PBEsol gives cubic In2RhLi [Fm-3m] a magnetic moment per atom of 0.0 μB per atom.
r2SCAN+rVV10 gives Ge substituting for In (site 1 of 3) in In3BAs2Sb2 [P1] (1 in 12) (remark: doubtful: it includes the strain energy of another functional's geometry) a substitutional energy of 1.3 eV.
r2SCAN predicts that rhombohedral Pt2IrNi2 [R-3m] has a L* (CIELAB colour) of 87, a colour parameter a* of 1, a CIELAB b* of 1 and a chroma C* of 2.
r2SCAN+U gives monoclinic iron(II) dihydrogen pyrophosphate [C2/c] a r.m.s. amplitude of vibration of phosphorus parallel to the a axis at 298 K of 0.077 Å, a square root of the b-axis mean-square displacement of P at 298 K of 0.073 Å, a u_rms of P along c at 298 K of 0.083 Å, a r.m.s. amplitude of vibration of oxygen parallel to the a axis at 298 K of 0.108 Å, a square root of the b-axis mean-square displacement of O at 298 K of 0.092 Å and a u_rms of O along c at 298 K of 0.111 Å.
r2SCAN+U+rVV10 gives monoclinic NiN2H6Br2 [C2/m] a single-crystal elastic constant C46 of 3.2 GPa.
EAM (force field) predicts that TiAl2 [Cmmm] has an average volume per atom of 17 Å^3/atom. In the lab, it shows a volume of 16.09 Å³/atom (diffraction).
r2SCAN+U gives triclinic Mo2O13P3 [P-1] a convex hull distance ΔE_hull of 10 meV atom⁻¹ and a crystal density of 2.95 g/cm3.
r2SCAN+rVV10 with HSE06 band edges gives Se on Zn's site in MgZnSe2 [Pmc21] (remark: further charges may be stable) a zero-phonon line (ZPL) for hole capture at q = -2 of 1.75 eV, a Franck–Condon relaxation energy on hole trapping by the -2 charge state of 0.42 eV, a mean energy of the phonons coupled to hole capture by a centre of charge -2 of 20 meV, a classical nonradiative hole-trapping barrier (defect charge -2 before capture) of 1.05 eV, a free-to-bound emission peak (radiative hole capture, initial q = -2) of 1.33 eV and a photoluminescence linewidth at 300 K for recombination of a valence-band hole with the defect in charge state -2 of 0.36 eV.
r2SCAN with HSE06 band edges predicts that a La dopant on a Sr site in monoclinic Ga4Y2Sr6O15 [C2] (site 2b at 0 0.94 0.5, in the growth that favours it most) (remark: further charges may be stable) has a defect formation energy of the +1 charge state for EF at the valence band edge of -3.50 eV.
r2SCAN gives rhombohedral IrCaF6 [R-3] a single-crystal elastic constant C15 of -5.0 GPa.
r2SCAN+rVV10 with HSE06 band edges predicts that a F dopant on a Te site in tetragonal ZnCdTe2 [I-42d] (in the growth that favours it most) has a ΔHf (EF = E_VBM + Eg/2) of 1.64 eV.
r2SCAN predicts that cubic PbV12As3 [Fm-3] (on the lattice of V12GeAs3) has an average nearest-neighbor distance of 2.383 Å and an average of the 12 shortest interatomic distances from the Pb site of 2.717 Å.
r2SCAN+rVV10 gives TiAl (101) on a TiS3 (001) substrate a shortest distance across the interface of 2.25 Å and an interfacial dipole energy of -0.46 eV.
rev-vdW-DF2 gives tetragonal AlPrSi [I41md] (remark: 4f moments left out) a magnetic moment per atom of 0.0 μB per atom.
r2SCAN with HSE06 band edges predicts that a Sn monovacancy in tetragonal strontium stannate [I4/mcm] has a number of unpaired electrons (q = -2) of 0.00, a number of unpaired electrons (q = -3) of 1 and a number of unpaired electrons (q = -4) of 0.00.
r2SCAN gives Nowotny–Juza lithium zinc phosphide a root-mean-square displacement of Li along one axis at 298 K of 0.114 Å, a root-mean-square displacement of Zn along one axis at 298 K of 0.090 Å and a root-mean-square displacement of P along one axis at 298 K of 0.076 Å.